Simulation summary

monolayer MoSe2 on Pb(100)
functional: r2SCAN+rVV10
unrelaxed work of separation: 0.375 J/m²
spacing: 3.33 Å
work function of the contact: 3.98 eV
change of vacuum level on adding the sheet: 0.357 eV

orthorhombic LaF<sub>3</sub> (space group Pnma, No. 62)
functional: r2SCAN meta-GGA
field gradient Vzz (La): 11.1 ×10²¹ V/m²
field gradient's asymmetry (La): 0.41
quadrupole coupling size (La): 55.1 MHz
highest NQR line (La): 11.6 MHz
experiment: LaF3 (P-3c1): field gradient asymmetry 0.82 (for La, by nuclear magnetic resonance, on a powder), quadrupole coupling 15.9 MHz (for La, for ¹³⁹La, by nuclear magnetic resonance, on a powder)

tetragonal InGa<sub>2</sub>Te<sub>4</sub> (space group I-42m, No. 121)
functional: r2SCAN+rVV10
permittivity at 633 nm (ε1): 10
permittivity at 633 nm (ε2): 1.9

Sc4GaAlN2 (space group P-6m2)
functional: r2SCAN meta-GGA
interband ε2 (0.5 eV): 24
interband ε2 (0.75 eV): 30
interband ε2 (1 eV): 18
interband ε2 (1.25 eV): 12
interband ε2 (1.5 eV): 12
interband ε2 (2 eV): 12

cubic LuAl (space group Pm-3m, No. 221), +0.8% uniaxial strain along [001]
functional: r2SCAN meta-GGA
density: 7.860 g/cm³
mean distance to the nearest neighbour: 3.026 Å
shortest distance from Al to its first shell of neighbours: 3.026 Å
longest distance from Al to its first shell of neighbours: 3.026 Å
mean transverse strain: -0.321 %

orthorhombic LaRhIn<sub>2</sub> (space group Cmcm, No. 63)
functional: r2SCAN meta-GGA
plasma frequency: 3.76 eV
rms Fermi velocity: 5.51 ×10⁵ m/s
resistivity times mean free path: 20.0 ×10⁻¹⁶ Ω m²
lowest plasma frequency: 3.60 eV
highest plasma frequency: 4.00 eV
resistivity times mean free path along best axis: 17.3 ×10⁻¹⁶ Ω m²

monoclinic Ti<sub>8</sub>ON<sub>3</sub> (space group P2/m, No. 10)
functional: r2SCAN meta-GGA
volume: 12.2 Å³/atom

hexagonal CaAu<sub>2</sub>Ga (space group P6<sub>3</sub>/mmc, No. 194)
functional: r2SCAN meta-GGA
quadrupole coupling size (Ga): 39.8 MHz
highest NQR line (Ga): 19.9 MHz

monoclinic NaYbAs<sub>2</sub>O<sub>7</sub> (space group C2, No. 5)
functional: r2SCAN meta-GGA
sizes of spin moments (with spin-orbit coupling, Yb): 0.87 μB
net spin moment (with spin-orbit coupling): 0.92 μB per formula unit

Li2ThSnSe4 (space group P2/m)
functional: r2SCAN+rVV10 shifted to the HSE06 gap
theoretical onset above band gap: 1.11 eV
onset of direct absorption at 10 per μm: 2.58 eV
direct absorption at 589 nm: 0.44 per μm
efficiency of an ideal solar cell 0.5 μm thick by direct absorption: 10.4 %

hexagonal MoRu<sub>7</sub> (space group P-6m2, No. 187)
functional: r2SCAN meta-GGA
permittivity at 633 nm (ε1): 0.45
permittivity at 633 nm (ε2): 51

orthorhombic ZrTaTi<sub>6</sub> (space group Amm2, No. 38)
functional: r2SCAN+SOC
volume: 18.1 Å³/atom

Mg4IrRhSn2 (space group P-6m2), neutral Rh-on-Ir antisite, 32-atom cell, from the pure elements
functional: HSE06 hybrid DFT
remark: doubtful: it includes the strain energy of another functional's geometry
defect formation energy: -0.29 eV

cubic double perovskite Ba<sub>2</sub>GdNbO<sub>6</sub>
functional: r2SCAN meta-GGA
Curie temperature: 0.98 K
mean field temperature: 1.2 K
Curie Weiss temperature: 1.2 K
magnon bandwidth: 0.13 meV
spin wave stiffness: 0.52 meV Å²
exchange stiffness: 0.01 pJ/m

Rh2Pt8Sb (space group C2/m)
functional: r2SCAN meta-GGA
electrons per atom (filled shells, Sb 5p): 3.1
band centre from the Fermi level (filled shells, Sb 5p): -5.85 eV

hexagonal K<sub>6</sub>MnSe<sub>4</sub> (space group P6<sub>3</sub>mc, No. 186)
functional: r2SCAN+rVV10
rms displacement along one axis at 298 K (K): 0.160 Å
rms displacement along one axis at 298 K (Mn): 0.123 Å
rms displacement along one axis at 298 K (Se): 0.135 Å

Na2MgTiS4 (space group I-42m)
functional: PET-MAD-S 1.6+D3(BJ) (machine-learned potential)
remark: without LO-TO splitting
top optical phonon: 423 cm-1

orthorhombic PtSi<sub>2</sub> (space group Cmce, No. 64)
functional: r2SCAN meta-GGA
states at Fermi level with spin-orbit coupling: 0.23 per eV per atom
cohesive energy with spin-orbit coupling: 5.14 eV/atom

monoclinic C<sub>6</sub>H<sub>14</sub>Cl<sub>2</sub>Na<sub>2</sub>O<sub>9</sub>S<sub>2</sub> (space group C2/c, No. 15)
functional: r2SCAN+rVV10
energy above hull: 166 meV/atom
cohesive energy: 4.14 eV/atom
density: 1.85 g/cm³

tetragonal AgAlGeSe<sub>4</sub> (space group I-4, No. 82)
functional: r2SCAN+rVV10 shifted to the HSE06 gap
theoretical onset above band gap: 0.08 eV
onset of direct absorption at 10 per μm: 2.82 eV
direct absorption at 589 nm: 0.00 per μm
efficiency of an ideal solar cell 0.5 μm thick by direct absorption: 11.1 %

rhombohedral LiTaF<sub>6</sub> (space group R-3, No. 148), v<sub>Li</sub>
functional: r2SCAN with HSE06 band edges
unpaired electrons (charge +1): 0.00
unpaired electrons (charge 0): 1
unpaired electrons (charge -1): 0.00

AgBi2SnS5 (space group Cmc21)
functional: r2SCAN+rVV10
states at Fermi level with spin-orbit coupling: 0.32 per eV per atom

monoclinic HfO<sub>2</sub> (space group P2<sub>1</sub>/c, No. 14), P<sub>O</sub>, site 4e at 0.43 0.17 0.66
functional: HSE06 hybrid DFT
remark: further charges may be stable
transition level above valence band (+3/+1): 2.88 eV
transition level below conduction band (+3/+1): 2.84 eV
transition level above valence band (+1/-1): 3.50 eV
transition level below conduction band (+1/-1): 2.21 eV

cubic PrCr<sub>2</sub>Al<sub>20</sub> (space group Fd-3m, No. 227)
functional: r2SCAN meta-GGA
absorption of a small sphere in water (400 to 700 nm): 10 μm²/μm³
absorption of a small sphere in water (700 to 1350 nm): 2.3 μm²/μm³